1. LaAgS2O8 (P-1): r²SCAN ⟨V_Bader⟩(Ag) 18.1 Å³, ⟨V_Bader⟩(La) 17.6 Å³, ⟨V_Bader⟩(S) 3.5 Å³, ⟨V_Bader⟩(O) 13.9 Å³
2. tungsten vanadium sulfide (WVS4) (Cmm2), constrained to the WMoS4 lattice: rSCAN DOS within ~0.2 eV of E_F 0.436 states/eV per atom
3. PdTl2Br3F (Amm2): r²SCAN+rVV10 mean atomic volume 28.1 Å³/atom
4. gallium sesquisulfide (Ga2S3) (I41md): HSE high-frequency relative permittivity 4.53, refractive index n 2.13, birefringence Δn 0.039, normal-incidence reflectance below the band gap 0.130, electronic polarizability 15.4 Å³ per formula unit; vs measured: Ga2S3 (β, monoclinic, Cc): size of the birefringence = 0.0239 (single crystal); Ga2S3 (γ, F-43m): electronic permittivity = 5.8 (298 K, infrared reflectivity)
5. In3AsTe3 (Cm): r²SCAN+rVV10 (remark: without LO-TO splitting) highest Γ-point phonon frequency 214 cm^-1
6. molybdenum ruthenium gallium boride (Mo2Ru5GaB2) (P4/mbm): r²SCAN imaginary part of the interband dielectric function at 0.5 eV 49, imaginary part of the interband dielectric function at 0.75 eV 27, imaginary part of the interband dielectric function at 1 eV 30, imaginary part of the interband dielectric function at 1.25 eV 40, imaginary part of the interband dielectric function at 1.5 eV 43, imaginary part of the interband dielectric function at 2 eV 31
7. ScMg2Ni (Cmcm): r²SCAN wavelength of the reflectance dip 620 nm, reflectance at the dip minimum 58 %
8. (100) intermetallic EuPdTl2 surface (Cmcm), terminated by EuPdTl2 over EuPdTl2: r²SCAN local magnetic moment of the topmost Eu atoms 6.92 μ_B
9. elpasolite-type N2H8NaAlF6: r²SCAN electron band mass 0.54 mₑ
10. ZrRuAl2 (Cmcm): PET-OMat-S (machine-learned potential) (remark: doubtful: the cell is unstable against strain in DFT) G_H 28.07 GPa, isotropic Young's modulus in the Voigt–Reuss–Hill (VRH) scheme 78.56 GPa, Poisson's ratio (Hill) 0.400, polycrystalline P-wave velocity 5.302 km/s, S-wave velocity of the polycrystalline material 2.169 km/s, Debye temperature derived from elastic moduli 283.5 K
11. NaYCu2Sb2 (P-3m1): r²SCAN R at λ = 450 nm 37 %, R at λ = 550 nm 41 %, R at λ = 633 nm 47 %, R at λ = 650 nm 48 %
12. high-temperature monoclinic bismuth(III) phosphate, free carriers (electrons): HSE06 + SOC Seebeck coefficient at 900 K and a carrier concentration of 1e+18 cm⁻³ -793 μV/K, Seebeck coefficient at 900 K and a carrier concentration of 1e+19 cm⁻³ -595 μV/K, Seebeck coefficient at 900 K and a carrier concentration of 1e+20 cm⁻³ -397 μV/K, Seebeck coefficient at 900 K and a carrier concentration of 1e+21 cm⁻³ -200 μV/K
13. intermetallic Er6Ga2Al (Pnma): r²SCAN+rVV10 calculated density 8.85 g/cm^3, formation energy ΔE_cp relative to the most competing phases 22 meV per atom, total density of states (TDOS) at E_F 0.74 per eV per atom
14. CaB4O6F2 (P-1): r²SCAN C44 7.2 GPa, C55 9.9 GPa, C66 65.6 GPa, C14 -7.1 GPa, C15 2.9 GPa, C16 -18.0 GPa
15. barium silver ruthenium fluoride (BaAg2RuF8) (P2/m): r²SCAN electric field gradient V_zz at Ag 9.88 ×10²¹ V/m², quadrupole asymmetry parameter for silver 0.11, electric field gradient V_zz at Ba -14.8 ×10²¹ V/m², quadrupole asymmetry parameter for barium 0.69, magnitude of C_Q(Ba) 84.6 MHz, highest Ba NQR frequency 45.5 MHz
16. MnGeTeO6 (P-31c): r²SCAN+U band-gap shift per unit pressure -22.0 meV/GPa, calculated V(dE_g/dV) 2.81 eV, calculated a_V (lowest direct gap) 2.81 eV, volume scaling exponent of the magnetic moment 0.04, bulk modulus (K) 127 GPa
17. intermetallic ScNiCoIn (F-43m): HSE DOS within ~0.2 eV of E_F 0.336 states/eV per atom, spin polarization ratio near the Fermi energy 17.12 %, G_H 69.73 GPa, isotropic Young's modulus in the Voigt–Reuss–Hill (VRH) scheme 173.0 GPa, elastic constant C11 180.0 GPa, elastic constant C12 76.70 GPa
18. anosovite-type tantalum(V) nitride (001) with a titanium dioxide (101) [I41/amd] overlayer: r²SCAN+rVV10 work per unit area to separate the interface into two free surfaces 2.16 J m-2, shortest interatomic distance across the interface 1.91 Å, interfacial dipole energy 1.63 eV
19. rubidium thorium molybdenum oxide (Rb2ThMo3O12) (C2/c): r²SCAN enthalpy of formation -2.56 eV atom⁻¹
20. Tm2Mn2O7 (Fd-3m): r²SCAN, Reuss's bound at 300 K Reuss bulk modulus K_R at 300 K (r2SCAN) 213.3 GPa
21. B1 chromium monocarbide, biaxially strained by +0.8% in the (110) plane: PET-OMat-S (machine-learned potential) softest optical mode frequency at q = 0 (negative if unstable) 388.8 cm^-1
22. alpha-sodium antimony disulfide, structure relaxed at the r²SCAN level: HLE17 calculated bandgap 1.63 eV; vs measured: band gap = 1.73 eV (monoclinic, powder, 300 K, UV-Vis diffuse reflectance)
23. scandium titanium nitride (Sc4TiN5) (I4/m): r²SCAN incompressibility 229 GPa
24. intermetallic LaPtIn6 (P4/mmm): r²SCAN plasma energy 4.26 eV, RMS Fermi velocity 7.63 ×10⁵ m/s, ρ·λ 22.4 ×10⁻¹⁶ Ω m², minimum plasma energy ħω_p 3.49 eV, maximum plasma frequency 4.59 eV, ρ_0λ along the best axis 19.8 ×10⁻¹⁶ Ω m²
25. KCsS (P63/mmc): LMBJ electron band mass 0.41 mₑ
26. intermetallic Pd5Zn3 (Cmmm): HSE DOS within ~0.2 eV of E_F 0.200 states/eV per atom
27. HfIrCoAl (I-4m2): vdW-DF2 DOS within ~0.4 eV of E_F 0.418 states/eV per atom, spin polarization ratio near the Fermi energy 34.57 %, largest local magnetic moment (spin contribution) 0.937 μ_B
28. Sr2Ag6P5 (I4/mmm): r²SCAN imaginary part of the interband dielectric function at 3 eV 9.7, imaginary part of the interband dielectric function at 5 eV 8.5
29. monoclinic hafnia (P21/c), complex formed by nitrogen at an interstitial site and nitrogen at an interstitial site: HSE (remark: N_i–N_i(-6) can rearrange into a lower defect; N_i–N_i(-6) is lower with its parts further apart; the host may rearrange around N_i–N_i(-6); N_i–N_i(-6) may not be converged) metastable transition level ε(−5/−6) measured from the VBM 3.95 eV, metastable transition level ε(−5/−6) measured down from the CBM 1.74 eV
30. AgIrS2O8 (C2/m), free carriers (electrons): HSE06 + SOC Seebeck coefficient at 300 K and a carrier concentration of 1e+18 cm⁻³ -736 μV/K, Seebeck coefficient at 300 K and a carrier concentration of 1e+19 cm⁻³ -538 μV/K, Seebeck coefficient at 300 K and a carrier concentration of 1e+20 cm⁻³ -339 μV/K, Seebeck coefficient at 300 K and a carrier concentration of 1e+21 cm⁻³ -139 μV/K
31. FeCo9Ni2 (P3m1): HSE03 DOS within ~0.4 eV of E_F 0.395 states/eV per atom, spin polarization ratio near the Fermi energy -41.54 %, largest local magnetic moment (spin contribution) 3.147 μ_B
32. strontium manganese bromide (Sr2MnBr6) (R-3), constrained to the Ca2MnBr6 lattice: PBEsol+DMFT maximum PM-phase persistent d-shell moment 4.858 μ_B, max. instantaneous d moment 4.872 μ_B